Reported measurements

Measurements on ErCuSi (P63/mmc, 6 atoms per cell) yield a cell volume V of 107.8 Å³.